Simulation summary

With DFT-HSE06, we obtain for Eu₂O₂(CN₂) in P3̄m1 a calculated minimum direct band gap of 2.73 eV.
Calculations on Rb2Pb3Cl8 in C2/m with DFT-HSE06 yield a calculated minimum direct band gap of 4.43 eV, a calculated electronic band gap E_g with SOC included of 3.91 eV and a calculated smallest same-k valence-to-conduction gap with SOC of 3.97 eV.
Calculations on NaRaBS3 in C2/m with DFT-HSE06 yield a calculated minimum direct band gap of 3.62 eV, a calculated electronic band gap E_g with SOC included of 3.41 eV and a calculated smallest same-k valence-to-conduction gap with SOC of 3.62 eV.
In the lab, Mg0.2Zn0.8O (wurtzite, P63mc) shows a band gap of 3.58 eV (film, 300 K, UV-Vis transmittance and reflectance). In the lab, Zn0.8Mg0.2O (alloy, Fm-3m) shows a smallest direct gap of 4.73 eV (film, abstract says band gap). Calculations on MgZn4O5 in P3m1 with DFT-HSE06 yield a calculated minimum direct band gap of 2.73 eV and a calculated electronic band gap E_g with SOC included of 2.71 eV.
Calculations on InVF4 in C2/c with DFT-HSE06 yield a calculated minimum direct band gap of 2.14 eV.
With DFT-HSE06, we obtain for In₂Te₂S in C2/m a calculated minimum direct band gap of 2.07 eV, a calculated electronic band gap E_g with SOC included of 1.78 eV and a calculated smallest same-k valence-to-conduction gap with SOC of 1.93 eV.
Calculations on FrTaF₆ (francium tantalum fluoride) in R3̄ with DFT-HSE06 yield a calculated minimum direct band gap of 8.67 eV, a calculated electronic band gap E_g with SOC included of 7.77 eV and a calculated smallest same-k valence-to-conduction gap with SOC of 7.84 eV.
With DFT-HSE06, we obtain for CsCdPdBr₆ (cesium cadmium palladium bromide) in C2 a calculated minimum direct band gap of 1.60 eV.
Experiment gives LiNbO3 (R3c) a smallest direct gap of 3.9 eV (single crystal, 298 K, direct transition) and a band gap of 3.76 eV (powder, diffuse reflectance). Calculations on ferroelectric LiNbO₃ with DFT-HSE06 yield a calculated minimum direct band gap of 5.10 eV and a calculated electronic band gap E_g with SOC included of 4.99 eV.
With DFT-HSE06, we obtain for TlAuBr₂ (thallium gold bromide) in C2/m a calculated minimum direct band gap of 3.31 eV, a calculated electronic band gap E_g with SOC included of 2.70 eV and a calculated smallest same-k valence-to-conduction gap with SOC of 3.10 eV.
Calculations on C12H8CoN4O2 in P21/c with DFT-HSE06 yield a calculated minimum direct band gap of 2.97 eV.
With DFT-HSE06, we obtain for PbAl₂Cl₈ (lead aluminum chloride) in C2/c a calculated minimum direct band gap of 5.33 eV, a calculated electronic band gap E_g with SOC included of 4.48 eV and a calculated smallest same-k valence-to-conduction gap with SOC of 4.51 eV.
With DFT-HSE06, we obtain for Rb₃NpGe₂O₈ in C2/m a calculated minimum direct band gap of 3.24 eV.
In experiments on PbS (rock salt), the band gap is 0.4 eV (end member of PbS-SrS alloy series). In experiments on PbS (rocksalt, Fm-3m), the smallest direct gap is 0.41 eV (300 K). Calculations on PbS (lead sulfide) in Pnma with r²SCAN+rVV10 yield a calculated minimum direct band gap of 1.47 eV and a calculated electronic band gap E_g with SOC included of 1.04 eV.
With DFT-HSE06, we obtain for CdGa₂Br₂Cl₂ in C2/m a calculated minimum direct band gap of 3.35 eV and a calculated electronic band gap E_g with SOC included of 3.29 eV.
Calculations on Rb3TaTe2S2 in Fmm2 with r²SCAN+rVV10 yield a calculated minimum direct band gap of 2.06 eV and a calculated electronic band gap E_g with SOC included of 1.98 eV.